ordered GaSb0.75P0.25 [P-43m] was studied in r²SCAN+D4, where its volume equals 26.1 Å³/atom.
Ac2Pt [Pnma] was studied in r2SCAN meta-GGA, where its volume equals 32.9 Å³/atom.
Within optB88-vdW, AgTi [I4_1/amd] is found to have a volume of 17.3 Å³/atom. When AgTi (P4/mmm) is measured, the volume is 17.17 Å³/atom (diffraction).
ReMn [Pnma] (spin polarisation off) was studied in r2SCAN meta-GGA, where its volume equals 12.7 Å³/atom.
NiMnSc2O6 [R3] was studied in r²SCAN+U, where its volume equals 10.5 Å³/atom.
alpha-NaFeO2-type SrHfN2 [R-3m] was studied in DFT (PBE), where its volume equals 14.5 Å³/atom.
ordered LaAs0.25P0.75 [Pm-3m] was studied in DFT-LDA, where its volume equals 26.6 Å³/atom.
BeTe [F-43m] was studied in PET-OMat-S (machine-learned potential), where its volume equals 22.7 Å³/atom.
3C-SiC was studied in PBE+D3(BJ), where its volume equals 10.2 Å³/atom. In the lab, it shows a volume of 10.35 Å³/atom (diffraction).
Dy2Ni2Sn [Immm] was studied in r2SCAN meta-GGA, where its volume equals 19.6 Å³/atom.
Within DFT (PBEsol), hcp Cd [P63/mmc] is found to have a volume of 21.1 Å³/atom. In the lab, Cd (P63/mmc) shows a volume of 21.59 Å³/atom (diffraction).
LaPdSi3 [I4mm] was studied in r2SCAN meta-GGA, where its volume equals 18.4 Å³/atom.
Within DFT (PBE), Na5Mn6As6 [Cmm2] is found to have a volume of 20.7 Å³/atom.
Within r2SCAN meta-GGA, WC-type RuB is found to have a volume of 10.1 Å³/atom.
Within r²SCAN+D4, C2NS2Cl3 [P2_1/m] is found to have a volume of 21.4 Å³/atom. In the lab, C2NS2Cl3 (P212121) shows a volume of 20.87 Å³/atom (193 K, diffraction).
Within r2SCAN meta-GGA, Th3Sb4 [I-43d] is found to have a volume of 30.3 Å³/atom. In experiments on Th3Sb4 (I-43d), the volume is 29.51 Å³/atom (diffraction).